Computed values

compound, symmetry, method, result, experimental value
Ca₃Ag₂Ga₄, C2/m, r2SCAN meta-GGA, modulus of rigidity 34.6 GPa; Young's modulus 85.6 GPa; Poisson's ratio 0.24; mass density 5.22 g/cm3; modulus of hydrostatic compression 51.3 GPa; elastic anisotropy (universal index) 0.39, -
Cu2ZnMnS4, I-42m, r2SCAN meta-GGA, modulus of rigidity 21.3 GPa; Young's modulus 58.5 GPa; Poisson's ratio 0.37; mass density 4.20 g/cm3; modulus of hydrostatic compression 75.8 GPa; elastic anisotropy (universal index) 1.4, -
La₂MgHfO₆, P2₁/c, r2SCAN meta-GGA, modulus of rigidity 80.4 GPa; Young's modulus 205 GPa; Poisson's ratio 0.27; mass density 7.28 g/cm3; modulus of hydrostatic compression 150 GPa; elastic anisotropy (universal index) 0.12, -
BiAlRhO₆, P3̄1c, r2SCAN meta-GGA, modulus of rigidity 94.7 GPa; Young's modulus 235 GPa; Poisson's ratio 0.24; mass density 7.30 g/cm3; modulus of hydrostatic compression 145 GPa; elastic anisotropy (universal index) 0.42, -
SrMgPtGa₂, Imm2, r2SCAN meta-GGA, modulus of rigidity 26.3 GPa; Young's modulus 69.6 GPa; Poisson's ratio 0.32; mass density 6.94 g/cm3; modulus of hydrostatic compression 65.4 GPa; elastic anisotropy (universal index) 0.42, -
Ni3Cu, I4/mmm, r2SCAN meta-GGA, modulus of rigidity 87.6 GPa; Young's modulus 230 GPa; Poisson's ratio 0.31; mass density 9.29 g/cm3; modulus of hydrostatic compression 205 GPa; elastic anisotropy (universal index) 1.3, -
GaGeS, R3̄m, r²SCAN+rVV10, modulus of rigidity 26.5 GPa; Young's modulus 65.7 GPa; Poisson's ratio 0.24; mass density 4.36 g/cm3; modulus of hydrostatic compression 36.6 GPa; elastic anisotropy (universal index) 1.9, -
Ta₃NbW, C2/m, r2SCAN meta-GGA, modulus of rigidity 63.5 GPa; Young's modulus 173 GPa; Poisson's ratio 0.37; mass density 15.6 g/cm3; modulus of hydrostatic compression 216 GPa; elastic anisotropy (universal index) 0.07, -
NbRuTe, R3̄m, r²SCAN+rVV10, modulus of rigidity 28.3 GPa; Young's modulus 72.8 GPa; Poisson's ratio 0.29; mass density 7.77 g/cm3; modulus of hydrostatic compression 43.3 GPa; elastic anisotropy (universal index) 4.9, -
KNiAsO₄, R3̄, r²SCAN+U, modulus of rigidity 31.3 GPa; Young's modulus 81.6 GPa; Poisson's ratio 0.30; mass density 3.81 g/cm3; modulus of hydrostatic compression 68.7 GPa; elastic anisotropy (universal index) 0.95, -
CrI2Cl, C2/m, r²SCAN+rVV10, modulus of rigidity 10 GPa; Young's modulus 24 GPa, -
VTc, Pm-3m, r2SCAN meta-GGA, modulus of rigidity 137 GPa; Young's modulus 352 GPa, -
BaMg3Cu, Pm-3m, r2SCAN meta-GGA, modulus of rigidity 23.6 GPa; Young's modulus 57.3 GPa; Poisson's ratio 0.21; mass density 3.37 g/cm3; modulus of hydrostatic compression 33.1 GPa; elastic anisotropy (universal index) 1.3, -
Ag2MoTe4O12, C2/c, r2SCAN meta-GGA, modulus of rigidity 15.1 GPa; Young's modulus 40.3 GPa; Poisson's ratio 0.33; mass density 5.96 g/cm3; modulus of hydrostatic compression 37.9 GPa; elastic anisotropy (universal index) 1.4, -
SrMnGa₃, Pm3̄m, r2SCAN meta-GGA, modulus of rigidity 37.5 GPa; Young's modulus 92.6 GPa; Poisson's ratio 0.23; mass density 5.52 g/cm3; modulus of hydrostatic compression 57.8 GPa; elastic anisotropy (universal index) 3.9, -
Y₂Cu(SO₄)₂(TeO₃)₂, P1̄, r²SCAN+U, modulus of rigidity 35 GPa; Young's modulus 88 GPa, -
C₁₈H₁₂CrF₆, P1̄, r²SCAN+rVV10, modulus of rigidity 5.8 GPa; Young's modulus 15.1 GPa; Poisson's ratio 0.30; mass density 1.83 g/cm3; modulus of hydrostatic compression 12.3 GPa; elastic anisotropy (universal index) 5.1, -
gamma-CuI, F-43m, r²SCAN+rVV10, modulus of rigidity 15 GPa; Young's modulus 42 GPa, -
Ba3Sb2S7, C2/c, r²SCAN+rVV10, modulus of rigidity 18 GPa; Young's modulus 45 GPa, -
AuS, C2/m, r²SCAN+rVV10, modulus of rigidity 12.9 GPa; Young's modulus 34.4 GPa; Poisson's ratio 0.33; mass density 8.82 g/cm3; modulus of hydrostatic compression 28.1 GPa; elastic anisotropy (universal index) 4.8, -
V₁₀Ge₆N, P3̄1m, r2SCAN meta-GGA, modulus of rigidity 109 GPa; Young's modulus 251 GPa; Poisson's ratio 0.15; mass density 7.04 g/cm3; modulus of hydrostatic compression 121 GPa; elastic anisotropy (universal index) 0.06, -
C₃₁H₃₂BrN₃O₃, P1, r²SCAN+rVV10, modulus of rigidity 2.9 GPa; Young's modulus 8.1 GPa; Poisson's ratio 0.39; mass density 1.47 g/cm3; modulus of hydrostatic compression 11.3 GPa; elastic anisotropy (universal index) 7.6, -
B₄C, Cm, r2SCAN meta-GGA, modulus of rigidity 212 GPa; Young's modulus 495 GPa; Poisson's ratio 0.17; mass density 2.54 g/cm3; modulus of hydrostatic compression 245 GPa; elastic anisotropy (universal index) 0.20, "B4C (R-3m): shear modulus 182 GPa (300 K), Young's modulus 450 GPa, density 2.5 g/cm³ (fibre); B4C (phase not stated): Poisson's ratio 0.17 (ceramic, hot-pressed, minor free carbon phase, pulse-echo ultrasound); B4C (rhombohedral, R-3m): bulk modulus 254 GPa (298 K)"
Zn₃Ga₂Te₆, C2, r2SCAN meta-GGA, modulus of rigidity 22.6 GPa; Young's modulus 57 GPa, -
Rh₂CrGa, I4/mmm, r2SCAN meta-GGA, modulus of rigidity 90.2 GPa; Young's modulus 236 GPa; Poisson's ratio 0.31; mass density 10 g/cm3; modulus of hydrostatic compression 207 GPa; elastic anisotropy (universal index) 1.8, -
Ca₂MnAlS₅, Cmc2₁, r2SCAN meta-GGA, modulus of rigidity 26.4 GPa; Young's modulus 67.6 GPa; Poisson's ratio 0.28; mass density 2.86 g/cm3; modulus of hydrostatic compression 50.4 GPa; elastic anisotropy (universal index) 0.84, -
PrPt3P, P4/nmm, r2SCAN meta-GGA, modulus of rigidity 68 GPa; Young's modulus 179 GPa, -
BaNi₂P₃, Cmcm, r2SCAN meta-GGA, modulus of rigidity 33.1 GPa; Young's modulus 84.0 GPa; Poisson's ratio 0.27; mass density 4.96 g/cm3; modulus of hydrostatic compression 54.6 GPa; elastic anisotropy (universal index) 1.7, -
WC-type MoN, P-6m2, r2SCAN meta-GGA, modulus of rigidity 180 GPa; Young's modulus 465 GPa, MoN (P63mc): shear modulus 190 GPa (ultrasonic sound velocities)
SrRh₁₂B₆, R3̄m, r2SCAN meta-GGA, modulus of rigidity 86.5 GPa; Young's modulus 230 GPa; Poisson's ratio 0.33; mass density 9.58 g/cm3; modulus of hydrostatic compression 223 GPa; elastic anisotropy (universal index) 0.43, -
HfZr₅C₅, C2/m, r2SCAN meta-GGA, modulus of rigidity 145 GPa; Young's modulus 352 GPa; Poisson's ratio 0.21; mass density 7.41 g/cm3; modulus of hydrostatic compression 204 GPa; elastic anisotropy (universal index) 0.04, -
Mg₂Ga₅Al₂, P1̄, r2SCAN meta-GGA, modulus of rigidity 22.8 GPa; Young's modulus 60.2 GPa; Poisson's ratio 0.32; mass density 4.43 g/cm3; modulus of hydrostatic compression 56.0 GPa; elastic anisotropy (universal index) 0.67, -